DFT results

| Crystal | Space group | Case | Theory | Result | experiment |
|---|---|---|---|---|---|
| CoZrGe₂ | P4/nmm | - | r2SCAN meta-GGA | ΔEf -0.50 eV atom⁻¹ | - |
| Ba₃BO₃As | P6₃/mmc | (0001) surface, terminated by half a plane of As, with Ba beneath, from the bulk band edges | HSE06 hybrid DFT | CBM depth below vacuum 2.55 eV | - |
| ZrSn2Se6 | P-3m1 | - | r²SCAN+rVV10 | energy above the lowest-energy combination of other phases 0 meV atom⁻¹ | - |
| Ru₃WNbTa | P4mm | - | TM | ΔEf -0.10 eV atom⁻¹ | - |
| Sc₂Se₃ (scandium sesquiselenide) | C2/m | point defect Co_Sc, 4g site at (0, 0.33, 0) | r²SCAN with HSE06 band edges | number of unpaired electrons (q = 0) 0.00; number of unpaired electrons (q = -1) 3; number of unpaired electrons (q = -2) 2 | - |
| SnTlK₂Br₆ | P2₁/c | - | r²SCAN+rVV10 | average volume per atom 34.3 Å³/atom | - |
| RuNpCsS₃ | P2₁/m | - | r²SCAN+rVV10 | net magnetic moment μ 0.00 μB/atom | - |
| sillenite-type TiBi₁₂O₂₀ | - | - | r²SCAN+D3 | C33 136 GPa; C44 26.5 GPa; C66 26.5 GPa | C44 24 GPa (295 K) |
| YMg₅ | R32 | point defect Va_Mg⁰ (next to 9 Mg and 3 Y), in the magnesium-rich limit, using a cell of 24 atoms | r2SCAN meta-GGA | formation enthalpy 1.14 eV | - |
| In₄As₃P | Pmm2 | point defect Cr_In, 1b site (0, 0.5, 0.02) | r²SCAN+rVV10 with HSE06 band edges | E(+/0) - E_VBM 0.06 eV; E_CBM - E(+/0) 0.57 eV | - |
| Y₂LaB₆ | R3̄m | - | DFT-LDA | calculated energy gap 0.00 eV | - |
| Cu₂Ti | Cmcm | Ti 2p level, reference: titanium, in space group 194 | r2SCAN meta-GGA | BE relative to EF 453.75 eV; BE shift -0.05 eV; initial-state component of the XPS chemical shift 0.33 eV; final-state contribution to the core-level shift -0.38 eV | - |